Calculated properties

AgSn$_{2}$GeSe$_{4}$ in P2/m
functional: DFT (r2SCAN)
average QTAIM atomic volume of Ag: 19.6 Å³
average QTAIM atomic volume of Sn: 21.7 Å³
average QTAIM atomic volume of Ge: 18.2 Å³
average QTAIM atomic volume of Se: 27.4 Å³

monoclinic barium carbonate
functional: DFT (r2SCAN)
electric field gradient (EFG) V$_{zz}$ at barium nuclei: 4.99 ×10²¹ V/m²
asymmetry parameter of the electric field gradient at Ba: 0.78
Ba quadrupolar coupling constant C$_{Q}$ (absolute value): 28.5 MHz
position of the highest-frequency peak in the barium NQR spectrum: 15.6 MHz
electric field gradient (EFG) V$_{zz}$ at carbon nuclei: 3.02 ×10²¹ V/m²
asymmetry parameter of the electric field gradient at C: 0.02
expt.: BaCO3 (Pnma): field gradient asymmetry = 0.33 (for Ba, by nuclear magnetic resonance), quadrupole coupling = 17.4 MHz (for Ba, for ¹³⁷Ba, by nuclear magnetic resonance)